First-principles data

* Li₈O(BO₃)₂ [P1̄, triclinic]: r²SCAN density 2.20 g/cm³, cohesive energy 4.96 eV/atom
* TlPb₂S₂F [P3m1, trigonal]: rev-vdW-DF2 density 7.75 g/cm³
* MnTiBr₅ [C2/m, monoclinic], u: 5.8, double counting: following, kelvin: 600: PBEsol+DMFT at 600 K with U = 5.8 eV, paramagnetic paramagnet's largest lasting local moment along one axis by DMFT 4.8 μB, largest instantaneous local moment along one axis by DMFT 4.86 μB
* hexagonal close-packed Mg, pressurized to 8 GPa: GGA-PBEsol volume 19.2 Å³/atom [experiment: Mg (P63/mmc) at ambient pressure: volume = 23.79 Å³/atom (diffraction)]
* Pt₂CuAg [P4/mmm, tetragonal]: EAM (force field) lowest optical phonon at the zone centre (negative if imaginary) 110.1 cm⁻¹
* beta-cristobalite SiO₂ [I4̄2d, tetragonal]: PBE+D3 hole mass (harmonic mean over directions) 3.249 m_e
* K₂Na₂BaSb₂ [P6̄m2, hexagonal]: r2SCAN+rVV10 density 3.40 g/cm³, energy above competing phases 26 meV/atom, cohesive energy 2.47 eV/atom
* NaSbSCl₂ [Cmcm, orthorhombic]: r²SCAN formation energy -1.14 eV/atom
* MnOCl₂ [Immm, orthorhombic]: r2SCAN+rVV10 largest atomic moment 2.16 μB, magnetisation 0.00 T, lead of parallel spins over the best other order -235.4 meV per magnetic atom
* CaBeAl₂B [I4mm, tetragonal]: a learned potential, on a structure that the potential relaxed and DFT didn't volume by a learned potential, on a structure that it relaxed and DFT didn't 14.63 Å³ per atom, formation energy by a learned potential, on a structure that it relaxed and DFT didn't -0.145 eV per atom, energy above rivals by a learned potential, on a structure that it relaxed and DFT didn't 120 meV per atom
* La₂Ga₃Ge₄ [Cmce, orthorhombic]: r²SCAN density 6.76 g/cm³, energy above competing phases 86 meV/atom, cohesive energy 4.04 eV/atom, states at Fermi level 0.25 per eV per atom
* β-Si₃N₄, (0001)-oriented surface, slab thickness = 4.4 Å: HSE theoretical smallest direct gap 2.579 eV [experiment: bulk Si3N4 (γ, spinel, Fd-3m): band gap = 5.05 eV (direct)]